First-principles data

Y5SnSe4 (I4/m)
functional: r2SCAN+rVV10
elastic stiffness constant C16: 27.3 GPa

thorium copper silicide (ThCu2Si2) (I4/mmm)
functional: r2SCAN
modulus of elasticity in shear: 79 GPa
elastic modulus: 199 GPa

a-Zr–Hf–La–O–N (14.8 at.% Zr, 14 at.% Hf, 9.1 at.% La, 44.1 at.% O and 18 at.% N)
functional: r2SCAN
remark: a learned potential made the glass
static relative permittivity εr: 28.164

Dy4Ca6As6S3 (C2/m), (151) surface
functional: r2SCAN
γ_surf: 0.57 J m-2

mercury beryllium iodide (HgBe5I12) (C2)
functional: DD-RSH-CAM with spin-orbit coupling
calculated DD-RSH-CAM minimum direct gap minus fundamental gap: 0.03 eV

HfMoN (P4/nmm), (101) surface, 8.8 Å film
functional: MS-B86bl
electronic density of states near the Fermi level (within about 0.2 eV): 0.614 states/eV per atom

YRh2Al10 (Cmcm)
functional: r2SCAN
elastic stiffness constant C44: 70.5 GPa
elastic stiffness constant C55: 78.0 GPa
elastic stiffness constant C66: 72.9 GPa

Mg-Ti-Pd-Zn compound MgTiPd4Zn2 (P4/mmm)
functional: r2SCAN
absolute value of the nuclear quadrupole coupling constant of titanium: 6.93 MHz
maximum titanium nuclear quadrupole resonance (NQR) frequency: 1.49 MHz
principal component of the electric field gradient at the palladium site: 4.13 ×10²¹ V/m²
(Vxx − Vyy)/Vzz at the Pd site: 0.01
absolute value of the nuclear quadrupole coupling constant of palladium: 65.9 MHz
maximum palladium nuclear quadrupole resonance (NQR) frequency: 19.8 MHz

potassium aluminum fluoride (K2AlF5) (P4/mmm)
functional: r2SCAN
B/G ratio: 1.73
longitudinal acoustic velocity: 4.63 km s⁻¹
vt: 2.64 km s⁻¹
average sound velocity: 2.94 km s⁻¹
ΘD: 347 K
κL,min: 0.87 W/m·K

a-MgCaZr (atomic ratio Mg:Ca:Zr = 45:36:19)
functional: r2SCAN
remark: a learned potential made the glass; the alloy has partly unmixed
mass density (ρ): 2.38 g cm⁻³

Hf-Zr-Ti-Nb compound HfZrTiNb (P4mm)
functional: r2SCAN
cell volume per atom: 20.3 Å^3/atom

SrBaNF (R3m)
functional: r2SCAN
largest linear electro-optic coefficient: 16.8 pm/V
maximum electro-optic figure of merit n³r: 197 pm/V
max. EO figure of merit n³r/εr (εr parallel to the field): 10.3 pm/V

barium iridium oxide (Ba3IrO5) (P4/mbm)
functional: r2SCAN
remark: the magnetic order is undecided
maximum atomic magnetic moment μ_max: 0.46 μB
magnetization: 0.08 T
magnitude of the spin polarization at the Fermi level: 66 %
ferromagnetic stabilization energy relative to the lowest competing magnetic order: 0.0 meV per magnetic atom

wurtzite-stannite CdCu2GeS4 (Pmn2_1), v_Cu center, at the defect's most favorable μ limit
functional: r2SCAN with HSE06 band edges
defect formation enthalpy with the Fermi energy at midgap: 0.14 eV

TmCsSiS4 (P2_12_12_1), evaluated at temperature T = 300 K
functional: r2SCAN+rVV10
cutoff frequency for 50% of the phonon heat transport: 40 1/cm
cutoff frequency for 90% of the phonon heat transport: 127 1/cm

amorphous Ta0.9Si0.1O2.45 on monolayer MoTe2
functional: r2SCAN
remark: a learned potential made the glass; this method failed its lab check
insulator mass density ρ: 6.318 g cm⁻³
insulator ε∞: 3.670

Sc-Pd-In compound ScPd2In2 (R-3m)
functional: r2SCAN
average volume of scandium atoms by Bader partitioning: 11.4 Å3
average volume of palladium atoms by Bader partitioning: 20.7 Å3
average volume of indium atoms by Bader partitioning: 20.1 Å3

KGe3As3 (Pnma)
functional: r2SCAN+rVV10
enthalpy of formation: -0.25 eV per atom

Mo5AlMg3NaO20 (P-1)
functional: r2SCAN
cell volume per atom: 13.6 Å^3/atom
measured: volume = 13.68 Å³/atom (diffraction)

FeSe2(010) with a trigonal SiO2(01-11) overlayer, fit 2
functional: r2SCAN+rVV10
minimum distance across the interface d_min: 2.02 Å

Ba2Rh3O8 (C2/m)
functional: r2SCAN
enthalpy of formation: -1.61 eV per atom

Pd-Au-In compound Pd5Au2In (I4/mmm)
functional: PBEsol + SOC
phonon energy at which the cumulative resistivity at 77 K reaches 50% of its total: 12 meV

titanium vanadium molybdenum oxide (TiVMo2O6) (R3), uniaxial strain ε = -1% along [0001]
functional: PBEsol
remark: doubtful
electronic density of states near the Fermi level (within about 0.2 eV): 0.503 states/eV per atom
spin polarisation near the Fermi level: -42.39 %
maximum local spin moment: 1.087 μB
elastic strain energy: 0.642 meV atom⁻¹
longitudinal stress in uniaxial tension (+) or compression (−): -2.124 GPa

magnesium zirconium lead carbide (MgZr8Pb3C6) (P6_3/mcm)
functional: r2SCAN
compression modulus: 137 GPa